DFT results

According to DFT-r2SCAN, MnNi₂Pd in P4/mmm, tetragonal has a mean atomic volume of 12.5 A^3/atom.
At the GFN1-xTB (tight binding) level, In₄GaP₄Sb in Imm2, orthorhombic (3 GPa) shows a mean atomic volume of 25.7 A^3/atom.
According to optB88-vdW, half-Heusler HfPtSn has a mean atomic volume of 21.6 A^3/atom. When it is measured, the volume is 20.94 Å³/atom (diffraction).
At the DFT-r2SCAN level, Ba4Ce2In2O11 in Pm shows a mean atomic volume of 17.1 A^3/atom.
According to DFT-HSE06, BiMgBeO₂(AsO₄) in P2₁/c, monoclinic has a mean atomic volume of 11.6 A^3/atom.
According to r2SCAN+rVV10, Sc₂S₂ICl in Pmm2, orthorhombic has a mean atomic volume of 26.1 A^3/atom.
According to PET-OMat-S (machine-learned potential), NaLi2As in R3m has a mean atomic volume of 21.3 A^3/atom.
According to r2SCAN+D3(BJ), Zn2In2S5 in R3m has a mean atomic volume of 21.7 A^3/atom. Experimentally, it has a volume of 22.00 Å³/atom (diffraction).
At the r2SCAN+rVV10 level, MgGa₂Te₂Se₂ in P1, triclinic shows a mean atomic volume of 28.5 A^3/atom.
According to DFT-r2SCAN, zinc-blende CdO has a mean atomic volume of 16.5 A^3/atom. In the lab, CdO (Fm-3m) shows a volume of 12.95 Å³/atom (diffraction).
According to r2SCAN+rVV10, a random alloy of Hg0.257Zn0.743Se in F-43m has a mean atomic volume of 23.9 A^3/atom.
At the AM05 level, Ba₂FeAgO₆ in Fm-3m, cubic (remark: not the ground state) shows a mean atomic volume of 12.9 A^3/atom.
According to DFT-r2SCAN, NaPr3Ge4O13 in P-1 has a mean atomic volume of 13.5 A^3/atom.
According to DFT-PBEsol, ScSb in P6₃/mmc, hexagonal (1 GPa) has a mean atomic volume of 24.7 A^3/atom. Experiment gives ScSb (Fm-3m) at ambient pressure a volume of 24.87 Å³/atom (diffraction).
According to DFT-r2SCAN, Hf₃Ti₃AlIn in Pmm2, orthorhombic has a mean atomic volume of 19.3 A^3/atom.
According to DFT-r2SCAN, BaSnO₂ in P2₁/c, monoclinic has a mean atomic volume of 19.8 A^3/atom.
According to DFT-PBEsol, HfTiIn in P4/nmm, tetragonal has a mean atomic volume of 20.7 A^3/atom.
At the MACE-MPA-0 (machine-learned potential) level, HfMoZrCN₂ in Cmcm, orthorhombic (4 GPa) shows a mean atomic volume of 11.4 A^3/atom.
At the r2SCAN+rVV10 level, Fr₂Co₃S₄ in Ibam, orthorhombic shows a mean atomic volume of 24.7 A^3/atom.
According to DFT-r2SCAN, Lu₅Si₃ in P6₃/mcm, hexagonal has a mean atomic volume of 22.2 A^3/atom. As measured, it has a volume of 22.35 Å³/atom (diffraction).
At the DFT-PBEsol level, Mg₂La₄TlGaN₂ in I4/mmm, tetragonal shows a mean atomic volume of 22.6 A^3/atom.
According to rev-vdW-DF2, CrP2Se6 in R3 (-3% biaxial strain in the (0001) plane) has a mean atomic volume of 23.0 A^3/atom.
At the DFT-r2SCAN level, Mn₂PdAl₂B₂ in Cmmm, orthorhombic shows a mean atomic volume of 11.0 A^3/atom.
At the r2SCAN+rVV10 level, TlAgTcCl₆ in P-31c, trigonal shows a mean atomic volume of 27.9 A^3/atom.
According to r2SCAN+U, Ba₂AlWO₆ in I4/mmm, tetragonal has a mean atomic volume of 12.6 A^3/atom.
At the DFT-PBEsol level, MgCd₂STe₂ in C2, monoclinic shows a mean atomic volume of 27.0 A^3/atom.
At the SevenNet-0+D3(BJ) (machine-learned potential) level, SrLaF₅ in P4/mmm, tetragonal shows a mean atomic volume of 14.5 A^3/atom.
According to DFT-r2SCAN, YAgGa in P-6m2, hexagonal has a mean atomic volume of 21.1 A^3/atom.
According to r2SCAN+rVV10, La2CuS4 in P21/c has a mean atomic volume of 21.9 A^3/atom. When it is measured, the volume is 21.90 Å³/atom (diffraction).
At the DFT-r2SCAN level, Ca3Pd6Ga2 in Im-3m shows a mean atomic volume of 19.5 A^3/atom.
According to DFT-r2SCAN, Y₄Fe₂InGe₄ in C2/m, monoclinic has a mean atomic volume of 20.4 A^3/atom.
At the DFT-r2SCAN level, Ta₃Nb₄Mo₄ in C2/m, monoclinic shows a mean atomic volume of 17.0 A^3/atom.